First-principles data

- B1 indium arsenide, -3% strain applied along the [110] axis: r²SCAN+D3(BJ) V/N 22.3 Å³/atom; vs expt.: unstrained InAs (F-43m): volume 27.79 Å³/atom (diffraction)
- MgSn<sub>2</sub>S<sub>3</sub> in Immm: AM05 V/N 22.5 Å³/atom
- RbLiMgSe<sub>2</sub> in C2/m: r²SCAN+rVV10 V/N 26.3 Å³/atom
- Tl<sub>5</sub>Mg<sub>3</sub>Br<sub>12</sub> in P-62m: r²SCAN+rVV10 V/N 29.8 Å³/atom